HSE06 + spin-orbit coupling gives holes in K2NiF4-type Ca2SiO4 (I4/mmm) a peak thermoelectric power factor per relaxation time at 300 K of 18 ×10¹⁰ W/(m K² s), a peak thermoelectric power factor per relaxation time at 600 K of 42 ×10¹⁰ W/(m K² s) and a peak thermoelectric power factor per relaxation time at 900 K of 61 ×10¹⁰ W/(m K² s).
DFT (r2SCAN) gives the Ni_Co (q = 0) defect in CoNi2 (Immm, #71) (27-atom simulation cell) an electronic DOS in a window of about ±0.4 eV centered on the Fermi energy of 0.921 states/eV per atom, an electron spin polarization in an energy window around EF of -70.16 %, a M_tot per cell of 28.7 Bohr magnetons and a maximum local spin moment of 2.041 Bohr magnetons.
DFT (r2SCAN) predicts that Ca2Ag4Zn3Ga (P-4m2, #115) has a spectral width of the hyperbolic regime of 0.00 eV and an average interband contribution to Im(ε) in the 800–2500 nm range of 43.
DFT (r2SCAN) predicts that Sr2MgIn4Al3 (P-4m2, #115) has an average interband contribution to Im(ε) in the 800–2500 nm range of 22.
DFT (PBEsol) predicts that Li2O8IBr (I-4m2) has a volume of 13.6 A^3/atom.
DFT (r2SCAN) predicts that AlBiO3 (C2/m, #12) (+1% equibiaxial strain in (001)) has a median photon energy hν for optical transitions of 6.957 eV, a strain energy of 1.095 meV/atom and a ⟨σ∥⟩ (tension positive) of 1.690 GPa.
r2SCAN+rVV10 gives K3InI4 (Cmmm, #65) a computed VBM–CBM gap of 3.23 eV.
r2SCAN+D3 gives MoPt2-type VPt2 (Immm) an enthalpy of formation of -0.61 eV atom⁻¹. Experimentally, it has a formation enthalpy of -111.6 kJ/mol (direct synthesis calorimetry at 1473 K).
DFT (r2SCAN) gives Fe3Ir2 (C2/m, #12) a shear modulus μ of 106 GPa, a modulus of elasticity in tension of 274 GPa, a ν of 0.30, a crystal density of 14.1 g/cm^3, a bulk modulus B of 223 GPa and a universal anisotropic index of 1.2.
r2SCAN+rVV10 gives Cu(IO3)2·2H2O (P2_1/c, #14) an energy offset ΔE to the next same-spin valence band of 0.32 eV.
r2SCAN+rVV10 predicts that KTlPb2Cl8 (P2/m) has a computed smallest valence-to-conduction band separation at the same k-point of 1.85 eV and a computed SOC-corrected band gap of 1.66 eV.
DFT (r2SCAN) predicts that PuIr3B2 (P6/mmm, #191) has an occupation n_6d per Pu atom of 2.4, a mean energy of the filled plutonium 6d states measured from the Fermi level of -3.73 eV, an occupation n_5f per Pu atom of 5.4, a mean energy of the filled plutonium 5f states measured from the Fermi level of -1.06 eV, an occupation n_5d per Ir atom of 7.8 and a mean energy of the filled iridium 5d states measured from the Fermi level of -4.11 eV.